HSE06 gives Si_{Ga}–Sn_{In} in ZnGaInO₄ [P2/m, No. 10] (ordered alloy) an E_bind (Si_{Ga}• + Sn_{In}• → (Si_{Ga}–Sn_{In})••, energy cost of separating the pair) of -0.38 eV.
r²SCAN+rVV10 and r²SCAN gives Bi₆Ca₈Sr [R3̄, No. 148] a Frohlich coupling strength for holes of 0.888, a hole-polaron binding energy E_b of 18 meV, a polaron effective mass m_p* (holes) of 0.40 m₀ and a mean LO phonon frequency ω_LO of 20 meV.
r2SCAN predicts that TiPd2Zn [Fm-3m] has an elastic stiffness constant C11 of 182 GPa, an elastic stiffness constant C12 of 162 GPa and an elastic stiffness constant C44 of 75.4 GPa.
r²SCAN+rVV10 gives Ta4VTi5 [P4/mmm] (on the lattice of Ta4VMn5) a density of states within about 0.2 eV of the Fermi energy of 1.409 states/eV per atom.
HSE06 + spin-orbit coupling gives electron transport in AuAgSr₂O₄ [C2/m, No. 12] a Seebeck coefficient S at T = 300 K and doping concentration 1e+18 cm⁻³ of -613 μV/K, a Seebeck coefficient S at T = 300 K and doping concentration 1e+19 cm⁻³ of -415 μV/K, a Seebeck coefficient S at T = 300 K and doping concentration 1e+20 cm⁻³ of -221 μV/K and a Seebeck coefficient S at T = 300 K and doping concentration 1e+21 cm⁻³ of -65 μV/K.
r2SCAN gives ZnCdMg₂O₄ [I4̄2m, No. 121] (temperature: 600 K) a phonon frequency below which 50% of the heat is carried for a grain size of 100 nm of 118 cm-1 and a phonon frequency below which 90% of the heat is carried for a grain size of 100 nm of 264 cm-1.
r²SCAN+rVV10 gives Hg4CdSe5 [P3m1] an occupation n_5d per Hg atom of 10, a mean energy of the filled mercury 5d states measured from the Fermi level of -6.65 eV, an occupation n_4d per Cd atom of 10, a mean energy of the filled cadmium 4d states measured from the Fermi level of -8.32 eV, an occupation n_4p per Se atom of 5.0 and a mean energy of the filled selenium 4p states measured from the Fermi level of -2.53 eV.
r²SCAN+rVV10 predicts that UCs₄S₄ [I4̄2m, No. 121] has a μ_U of 1.73 Bohr magnetons and a μ_S of -0.03 Bohr magnetons.
r²SCAN+rVV10 predicts that PuSc₂Cl₆ [C2/m, No. 12] has a V_zz(Sc) of -1.03 ×10²¹ V/m², a η of the EFG at Sc of 0.31, a modulus of the scandium nuclear quadrupole coupling e²Qq/h of 5.48 MHz and a highest ν_NQR(Sc) of 1.16 MHz.
HSE06 gives S_{O} (2-fold site) in Al₂SrGe₂O₈ [P3̄, No. 147] (site fraction 1/24) a computed maximum gap around the Fermi energy of 4.061 eV and a computed electronic gap between occupied and empty levels of 4.061 eV.
r²SCAN+rVV10 gives AlGa₇Sb₈ [F4̄3m, No. 216] a max. phonon frequency of 324 cm-1, a maximum longitudinal phonon frequency at the Gamma point of 324 cm-1, a mean phonon frequency of 154 cm-1, a Debye characteristic temperature from the first moment of the phonon spectrum of 296 K, a largest frequency gap in the phonon band structure of 78 cm-1 and a ZPVE of 28.7 meV per atom.
r2SCAN gives ScIrPdGa [I-4m2] a mean atoms-in-molecules (AIM) basin volume for Sc of 9.4 Å³, a mean atoms-in-molecules (AIM) basin volume for Ir of 21.7 Å³, a mean atoms-in-molecules (AIM) basin volume for Pd of 17.6 Å³ and a mean atoms-in-molecules (AIM) basin volume for Ga of 12.9 Å³.
r2SCAN gives IrRhSc₂ [Fm3̄m, No. 225] an ε_1 at 633 nm of -8.3 and an absorptive part ε_2 of the complex permittivity for 633 nm light of 10.
r2SCAN gives MnSrAsF [P4/nmm, No. 129] a splitting between the top valence band and the next same-spin band of 0.00 eV.
r2SCAN predicts that TaCuGe [Pnma] has a 400–700 nm absorption cross section per volume of a sphere in water in the small-particle limit of 13 μm²/μm³ and a 700–1350 nm absorption cross section per volume of a sphere in water in the small-particle limit of 5.1 μm²/μm³.
r²SCAN+rVV10 gives Ga₃Au₃Zr₂Cs [P6̄m2, No. 187] a mass per unit volume of 9.05 g/cm³, an energy above the convex hull of competing phases of 38 meV per atom, an E_coh per atom of 4.21 eV/atom and a DOS(E_F) of 0.54 per eV per atom.
r²SCAN+rVV10 predicts that C₁₂H₁₂Cl₄CuN₂ [P1̄, No. 2] has a bulk modulus of 21 GPa.
r2SCAN gives Ba7Ti2Nb4O21 [R-3m] a vibrational free energy F_vib at T = 50 K of 58 meV per atom, a vibrational free energy F_vib at T = 100 K of 56 meV per atom, a vibrational free energy F_vib at T = 200 K of 45 meV per atom, a vibrational free energy F_vib at T = 298 K of 25 meV per atom, a vibrational free energy F_vib at T = 600 K of -73 meV per atom and a vibrational free energy F_vib at T = 1000 K of -259 meV per atom.
r²SCAN+rVV10 gives the (010) surface of Ba3TaAs3O [Pnma] (ending in Ba over As) an energy of occupied surface states above the valence band maximum of 0.13 eV and a mean in-plane tensile surface stress of 0.6 N/m.
r2SCAN gives YRh2Ge2 [I4/mmm] a lightness (L*) of 75, an a* of 2, a CIELAB yellow-blue coordinate b* of 6 and a chroma C* of 6.
PBEsol predicts that GaAsS4 [I-4] has a volume per atom of 23 A^3/atom.
r2SCAN gives Pt₄TiHf₃ [Pm, No. 6] an imaginary part of the interband dielectric function at 3 eV of 12 and an imaginary part of the interband dielectric function at 5 eV of 12.
r²SCAN+rVV10 gives BeTe (110)/MgO (100), lattice match 2 a work of interfacial separation of 0.243 J/m2, a d_min (film–substrate) of 3.41 Å and an interfacial dipole of 0.195 eV.
r²SCAN+rVV10 gives needle-like SrHfSe3 [Pnma] a computed band gap of 1.4 eV.
r2SCAN predicts that SrNi2Zn3 [Cmcm] has an elastic stiffness constant C11 of 111 GPa, an elastic stiffness constant C12 of 61.0 GPa, an elastic stiffness constant C13 of 41.9 GPa, an elastic stiffness constant C22 of 139 GPa, an elastic stiffness constant C23 of 72.5 GPa and an elastic stiffness constant C33 of 155 GPa.
r2SCAN predicts that the (10-10) surface of DyPdZn [P-62m] (ending in Zn over Pd) has a work function of 4.0 eV.
r2SCAN gives Ru₃Mo [Pmm2, No. 25] a room-temperature resistivity of 17 μΩ-cm.
r2SCAN gives Ba(ClO₄)₂·3H₂O [P6₃/m, No. 176] a hole eff. mass (ab plane) of 28 m₀ and a hole effective mass along the c axis of 3.7 m₀.
r2SCAN gives InSrGe [Pnma, No. 62] an ε_1 at 633 nm of 7.2 and an absorptive part ε_2 of the complex permittivity for 633 nm light of 21.
r²SCAN+rVV10 gives Cu₄TeS₃ [I4̄2m, No. 121] a G of 16 GPa and a Young's modulus of 45 GPa.
an estimate of Ce³⁺'s light (r²SCAN+U ΔSCF and a learned potential's force constants, scaled to measurement) predicts that LiBaGaN2 [P21/c] has an estimated Ce³⁺ 5d→4f emission energy of 1.65 eV.
r2SCAN predicts that BiNF₃ [C2/c, No. 15] has a Bader partial charge averaged over Bi sites of 2.24 e, a Bader partial charge averaged over N sites of 0.00 e and a Bader partial charge averaged over F sites of -0.75 e.